Simulation summary

crystal & symmetry & case & method & volume [Å³/atom] & measured \\
\hline
RbKRuBr6 & C2 & - & r²SCAN+rVV10 & 36.7 & - \\
Ge1 La1 Rh2 Sn1 & P4/nmm, No. 129 & - & r2SCAN & 20.0 & - \\
Fe1 Pt2 Zn1 & P4/mmm, No. 123 & - & r2SCAN & 14.1 & - \\
Co3CuAl4 & P2/m & +3.6% uniaxial strain along [001] & PET-OMat-S (machine-learned potential) & 12.5 & - \\
Ag1 Cu7 & P$\bar{6}$m2, No. 187 & under 6 GPa & GFN1-xTB (tight binding) & 15.0 & - \\
Ag5 La2 Zn3 & C2, No. 5 & - & MACE-MPA-0 (machine-learned potential) & 22.1 & - \\
Hf4 N2 P1 Sn1 & P$\bar{6}$m2, No. 187 & - & r2SCAN & 15.6 & - \\
Cr2 O4 Sr1 & Pnma, No. 62 & - & r2SCAN & 10.9 & Cr2 O4 Sr1 (Pmmn): volume 12.51 Å³/atom (diffraction) \\